Calculated properties

r2SCAN+U run on BaErMn2O5 (P4/nmm) finished: electronic density of states at the Fermi level N(E_F) = 0.070 per eV per atom
r²SCAN run on Sc3CoIr2 (P-3m1) finished: Sc 3d partial density of states at the Fermi level per eV per Sc atom = 0.20, Co 3d partial density of states at the Fermi level per eV per Co atom = 0.15, Ir 5d partial density of states at the Fermi level per eV per Ir atom = 0.12
r²SCAN run on Nb8CuNi3Ag12 (R-3m) finished: density of states within about 0.4 eV of the Fermi energy = 0.806 states/eV per atom, spin polarization near the Fermi level = -27.20 %, maximum site-projected spin moment = 1.015 Bohr magnetons
AMSET without the carriers' screening of phonons (r2SCAN's bands fitted to HSE06's, with spin-orbit coupling) run on SrAlSiN3 (P2_1) finished: polar optical phonon (POP) fraction of intrinsic hole scattering at 600 K = 97 %, AMSET p-type PF_best/PF_worst at 600 K and the optimal doping for the best axis = 3.5, p-type PF_max (AMSET, best axis, 600 K) = 5.5 μW/(cm K²), p-type conductivity at p = 10¹⁹ cm⁻³ and 600 K (AMSET) = 8 S/cm, AMSET-calculated mobility at 600 K for a hole concentration of 10¹⁹ cm⁻³ = 5 cm2/V·s
vdW-DF3-opt1 run on Ta3W2V (P4/mmm) finished: atomic volume = 16.2 Å3/atom
PET-MAD-S 1.6 (machine-learned potential) run on SnC (R-3m) finished: atomic volume = 16.5 Å3/atom
r²SCAN run on Sr3CuIrO6 (C2/c) finished: magnetic moment = 0.00 μB per atom; vs expt.: saturation moment per atom = 0.05455 μB (chain structure of alternating CuO4 plaquettes and IrO6 octahedra, magnetization)
PBEsol ΔSCF, scaled to measurement run on NaGdI4 (P2/m) finished: estimated energy of the first Ce³⁺ 4f–5d absorption band = 3.13 eV
HISS run on PtSi, film with its surfaces parallel to the (110) planes, about 8 Å thick finished: calculated electronic band gap = 0.00 eV
r2SCAN+rVV10 run on Cs3YAc2S6 (C2/m) finished: splitting of the top two valence bands = 0.00 eV
the RPA on formation and cohesion (on r2SCAN's orbitals) run on BeSiP2 (I-42d) finished: formation energy from exact exchange plus RPA correlation (EXX+RPA) = -0.50 eV atom⁻¹, cohesive energy in the random-phase approximation = 4.08 eV atom⁻¹
r²SCAN run on RuSb (Pnma), Va_Sb×, Sb-rich (remark: ends as Ru on Sb's site beside a vacancy of Ru) finished: formation energy before geometry optimization = 4.33 eV
HSE06 with r2SCAN's spin-orbit shift run on CdBr2 on ZrSSe finished: calculated E_g(bottom layer) = 1.38 eV, calculated E_g(top layer) = 4.38 eV
HSE run on Pb3Zn3S4Te2 (P3m1) finished: calculated lowest direct bandgap = 1.185 eV, harmonic average of the effective mass of holes over crystal directions = 0.367 m0
r2SCAN+rVV10 with HSE06 band edges run on P-4m2 InGaAs2(001) [zincblende (100)] on F-43m CuI(100), fit 2 (remark: not checked against measurements) finished: ΔE_v (film relative to the substrate) = -0.08 eV, ΔE_c (film relative to the substrate) = -2.08 eV
r²SCAN run on GaAlS3 (Cc) finished: formation energy per atom = -1.03 eV atom⁻¹